DFT results

| compound | symmetry | case | expt. | theory | bulk modulus [GPa] |
|---|---|---|---|---|---|
| Y-Ag-Bi compound Y<sub>6</sub>Ag<sub>5</sub>Bi | Immm | - | - | DFT (r2SCAN) | 69 |
| titanium molybdenum arsenide TiMoAs<sub>4</sub> | Cm | - | - | DFT (r2SCAN) | 128 |
| hafnium nickel phosphide Hf<sub>6</sub>NiP<sub>2</sub> | P-62m | - | - | DFT (r2SCAN) | 151 |
| tetrahedral FeLiO<sub>2</sub> | - | - | FeLiO2 (disordered rock salt, Fm-3m): bulk modulus = 152.8 GPa (300 K, synchrotron powder XRD) | r2SCAN+U | 88 |
| magnesium cadmium sulfide MgCd<sub>2</sub>S<sub>3</sub> | I-4m2 | - | - | DFT (PBEsol) | 60 |
| FeCo4Zn | Cmmm | - | - | DFT (r2SCAN) | 178 |
| Ta-Mn-Ru compound TaMnRu<sub>2</sub> | P4/mmm | - | - | DFT (r2SCAN) | 241 |
| europium ruthenium germanide EuRu<sub>2</sub>Ge<sub>2</sub> | I4/mmm | - | - | DFT (r2SCAN) | 107 |
| Pd-Pt-Ag-Sn compound PdPtAgSn | F-43m | - | - | DFT (r2SCAN) | 159 |
| lanthanum ruthenium iridium antimonide La<sub>2</sub>RuIr<sub>3</sub>Sb<sub>4</sub> | P-4m2 | - | - | DFT (r2SCAN) | 141 |
| SrBr2·H2O | Pnma | - | - | DFT (r2SCAN) | 29 |
| AlCaGeN<sub>3</sub> | Cc | - | - | r2SCAN+rVV10 | 167 |
| Ti<sub>8</sub>C<sub>4</sub>N<sub>3</sub> | C2/m | - | - | DFT (r2SCAN) | 250 |
| yttrium scandium oxide Y<sub>6</sub>Sc<sub>2</sub>O | Fm-3m | - | - | MACE-MPA-0 (machine-learned potential) | 55 |
| Y-Ni-Cu compound Y<sub>2</sub>NiCu<sub>3</sub> | Pmm2 | - | - | DFT (r2SCAN) | 92 |
| Nb-Fe-Ni compound NbFe<sub>2</sub>Ni<sub>8</sub> | C2/m | - | - | DFT (r2SCAN) | 206 |
| KLiMnO2 | C2/m | - | - | r2SCAN+U | 60 |
| tantalum gallium silicide Ta<sub>4</sub>GaSi | P4/mcc | - | - | DFT (r2SCAN) | 214 |
| GaNaAsH | P6<sub>3</sub>mc | - | - | MACE-MPA-0 (machine-learned potential) | 32 |
| niobium carbide Nb<sub>3</sub>C<sub>2</sub> | P4/mbm | - | - | DFT (PBEsol) | 278 |
| Ni<sub>6</sub>Ca<sub>2</sub>SiC | R-3m | - | - | DFT (r2SCAN) | 138 |
| Au-Cu-Al compound Au<sub>6</sub>CuAl<sub>2</sub> | Fmmm | - | - | DFT (PBEsol) | 157 |
| ZrIrSn | F-43m | - | - | DFT (r2SCAN) | 152 |
| Ba2Sc2Au2TeSe5 | Pm | - | - | PET-MAD-S 1.6 (machine-learned potential) | 47 |
| MgLiPO<sub>4</sub> | Cmcm | - | - | DFT (r2SCAN) | 118 |
| rubidium thallium bromide Rb<sub>2</sub>TlBr<sub>3</sub> | Immm | at the lattice parameters of K<sub>2</sub>TlBr<sub>3</sub> | - | DFT (PBEsol) | 24 |
| zirconium platinum germanide ZrPt<sub>3</sub>Ge<sub>4</sub> | Pm | - | - | MACE-MPA-0 (machine-learned potential) | 126 |
| Zr-Ni-Sn compound Zr<sub>2</sub>Ni<sub>9</sub>Sn | P4/mmm | - | - | DFT (r2SCAN) | 187 |
| Y3N2 | R-3m | - | - | DFT (r2SCAN) | 100 |
| InMnGaBr6 | P312 | - | - | DFT-LDA | 24 |
| CoCuLaBaO<sub>5</sub> | P4mm | - | - | r2SCAN+U | 129 |
| YPSe<sub>4</sub> | P-1 | - | - | r2SCAN+rVV10 | 21 |